Sc2FeGeSi (C2/m, No. 12); r²SCAN; heat of formation -0.73 eV/atom
Mn6FePt (P4/mmm, No. 123); r²SCAN; heat of formation -0.20 eV/atom
K2ZnSnSe4 (P4/nbm, No. 125); r²SCAN; heat of formation -1.00 eV/atom
Ru2AgGe (P21, No. 4); r²SCAN; heat of formation -0.06 eV/atom
PrNiSb2 (P4/nmm, No. 129); r²SCAN; heat of formation -0.81 eV/atom
ThPd2Si2 (I4/mmm); r²SCAN; heat of formation -0.96 eV/atom
C18H15FN2O2 (P-1, No. 2); r²SCAN+rVV10; heat of formation -0.15 eV/atom
Zn2GeS4 (I-4, No. 82); r²SCAN; heat of formation -0.71 eV/atom
Sn2GeSi (P-6m2, No. 187); MS2 (remark: doubtful: it includes the strain energy of another functional's geometry); heat of formation 0.10 eV/atom
Mg4Pt2Ag (R-3m, No. 166); r²SCAN; heat of formation -0.64 eV/atom
Ti6Ge5 (Ibam, No. 72); r²SCAN; heat of formation -0.71 eV/atom; vs observed: formation enthalpy -772 kJ/mol (by the third law with an estimated entropy, at 298 K, by Knudsen effusion mass spectrometry)
LiTlCuBr4 (P-1, No. 2); r²SCAN+U+rVV10; heat of formation -0.91 eV/atom
Ti12MoSn3 (Pmmm); r²SCAN; heat of formation -0.25 eV/atom
H2HgF4 (C2/m, No. 12); optB88-vdW; heat of formation -1.70 eV/atom
WGe2 (I4/mmm, No. 139); r²SCAN; heat of formation 0.13 eV/atom
TaRu3 (P-6m2, No. 187); revTPSS; heat of formation 0.05 eV/atom